DFT results

Compound, Method, Heat of formation [eV atom⁻¹], experimental value
beta-Y₅Mg₂₄, r²SCAN, -0.06, formation enthalpy = -176.9 kJ/mol (calorimetry)